Computed values

With r2SCAN, we obtain for cubic Sr4Ga6O12S (space group I-43m) ((001) in-plane biaxial strain of +0.75%) a cell volume per atom of 18.8 A^3/atom.
Calculations on Fe2OsBr8 (space group C2/m) with r2SCAN+U+rVV10 yield a cell volume per atom of 29.2 A^3/atom.
Calculations on chalcopyrite cadmium germanium arsenide (space group I-42d) with r2SCAN yield a cell volume per atom of 25.3 A^3/atom.
With MEAM (force field), we obtain for Co2NiAl5 (space group R-3m) (at 4.5 GPa) a cell volume per atom of 13.7 A^3/atom.
With r2SCAN, we obtain for monoclinic CrIrSi2 (space group P21/m) a cell volume per atom of 13.7 A^3/atom.
Calculations on monoclinic Ta2Nb3Ru2 (space group C2/m) with r2SCAN yield a cell volume per atom of 16.6 A^3/atom.
Calculations on hexagonal DyRu3B2 (space group P6/mmm) with r2SCAN yield a cell volume per atom of 13.0 A^3/atom. Experimentally, it has a volume of 13.08 Å³/atom (diffraction).
Calculations on monoclinic Sc3Ru2Ga4 (space group C2/m) with r2SCAN yield a cell volume per atom of 16.9 A^3/atom.